Compound	Symmetry	System	Theory	Remark	Result	measured
FrK3S2	Pmc21	-	r2SCAN+rVV10	-	conduction-band effective mass 0.31 m₀	-
BaNi3P4O14	P2_1/c	-	r2SCAN+U shifted to the HSE06 gap	-	direct absorption edge (α = 1 μm⁻¹) 5.63 eV; calculated offset of the absorption onset above the band gap 0.25 eV; direct absorption edge (α = 10 μm⁻¹) 6.41 eV; linear absorption coefficient (direct transitions, 589 nm) 0.00 per μm; photovoltaic efficiency limit of a 0.5 μm film from direct optical transitions 0.0 %	-
MgCuP	F-43m	-	GGA-PBEsol	doubtful	static k value 18	-
PbTe2	Pa-3	holes	HSE06 + SOC	-	peak thermoelectric power factor per relaxation time at 300 K 2.1 ×10¹⁰ W/(m K² s); peak thermoelectric power factor per relaxation time at 600 K 6.8 ×10¹⁰ W/(m K² s); peak thermoelectric power factor per relaxation time at 900 K 13 ×10¹⁰ W/(m K² s)	-
Hf3CAs(011) surface	Cmcm	-	r²SCAN	-	surface energy per unit area 2.0 J/m2	-
TiFe4Sn	F-43m	(100) surface, ending in half a plane of Sn over 2 Fe	r²SCAN	-	directionally averaged tensile surface stress 1.4 N/m	-
AgLa2P2O	C2/m	Ag vacancy defect, optimal growth conditions for forming the defect	r2SCAN with HSE06 band edges	-	formation energy (EF = Eg/2) 0.47 eV	-
Zn2Be	I4/mmm	-	r²SCAN	-	ρλ along the c-axis 9.448 10⁻¹⁶ Ω m²	-
Sc2IrCuAl4	Amm2	-	r²SCAN	metallic, and in good metals electrons carry most of the heat	B/G ratio 1.69; compressional wave velocity 6.08 km/s; transverse sound velocity 3.50 km/s; average sound velocity 3.89 km/s; Debye temperature θD 452 K; κL,min 1.1 W m-1 K-1	-
Al4CaO7	Pmn2_1	-	r²SCAN	-	formation energy per atom -3.2 eV per atom	Al4CaO7 (C2/c): formation enthalpy = -4007 kJ/mol (298 K, alkali borate solution calorimetry at 1063 K)
Sr2ZnSi2O7	P-421m	Zn on Sr's site, in the growth that favours it most	r2SCAN with HSE06 band edges	-	formation energy (EF = Eg/2) 1.36 eV	-
ordered ZnTe0.8S0.2	Imm2	Te vacancy defect, Wyckoff 4d, x = 0, y = 0.3, z = 0.29	r2SCAN+rVV10 with HSE06 band edges	-	luminescence band width at 300 K for capture of a hole by the defect with charge -2 0.30 eV	-
IrZrSc2	Pnma	-	r²SCAN	-	free-carrier plasma energy without interband screening 2.21 eV; minimum unscreened plasma energy over polarizations 1.79 eV; ħω of the lowest plasmon 14.55 eV; localised surface plasmon Q factor (−ε1/ε2) for 633 nm light 0.07; solar absorptance αs (opaque) 46 %; luminous transmittance of a 10 nm thick film 28 %	-
Zn2Rh7Ca3	R-3m	-	r²SCAN	-	Fermi-level DOS projected onto Ca 3d orbitals (per eV per Ca atom) 0.12; Fermi-level DOS projected onto Rh 4d orbitals (per eV per Rh atom) 1.01; Fermi-level DOS projected onto Zn 3d orbitals (per eV per Zn atom) 0.021	-
RbMnSbI6	P312	-	r2SCAN+U+rVV10	-	basal-plane hole effective mass 10 m₀; hole effective mass along [001] 8.1 m₀	-
C2HCsN8	Pc	-	r2SCAN+rVV10	-	conduction-band effective mass 6.20 m₀	-